Calculated properties

- BiAlTe (No. 166): r2SCAN+D4 average volume per atom 34.7 Å^3/atom
- VBO₃ (No. 12): PBE average volume per atom 8.0 Å^3/atom; vs measured: VBO3 (R-3c): volume 8.64 Å³/atom (diffraction)
- Li₃PS₄ (No. 121): r2SCAN+rVV10 average volume per atom 19.2 Å^3/atom
- half-Heusler TiNiGe, under 12 GPa pressure: r2SCAN average volume per atom 13.9 Å^3/atom
- wurtzite BP, ε_[0001] = +1%, uniaxial: RPBE average volume per atom 12.1 Å^3/atom; vs measured: unstrained BP (F-43m): volume 11.68 Å³/atom (diffraction)
- SrPtSn (No. 62): PBE average volume per atom 24.9 Å^3/atom; vs measured: volume 23.97 Å³/atom (diffraction)
- UTiO5 (C2/c): r2SCAN+rVV10 average volume per atom 12.9 Å^3/atom
- Cs₂HfSe₃ (No. 63): r2SCAN+rVV10 average volume per atom 36.4 Å^3/atom
- GeSiCSn (No. 8): PET-MAD-S 1.6 (machine-learned potential) average volume per atom 18.3 Å^3/atom
- Cr3Si-type Mo₃Si: r2SCAN average volume per atom 14.6 Å^3/atom; vs measured: volume 14.61 Å³/atom (diffraction)
- Se₂Cl₂ (No. 54): r2SCAN+D4 average volume per atom 29.1 Å^3/atom; vs measured: Se2Cl2 (P21/c): volume 29.72 Å³/atom (diffraction)
- fcc Au: PBEsol average volume per atom 17.0 Å^3/atom; vs measured: volume 16.88 Å³/atom (293 K, diffraction)
- RuCuAl₂ (No. 123): MACE-MPA-0 (machine-learned potential) average volume per atom 13.4 Å^3/atom
- K2PdP2 (Cmcm): r2SCAN+rVV10 average volume per atom 25.7 Å^3/atom; vs measured: volume 26.05 Å³/atom (diffraction)
- CaScFeH₆ (No. 216): r2SCAN average volume per atom 8.4 Å^3/atom
- Ga₄P₂NAs (No. 6): GFN1-xTB (tight binding) average volume per atom 20.2 Å^3/atom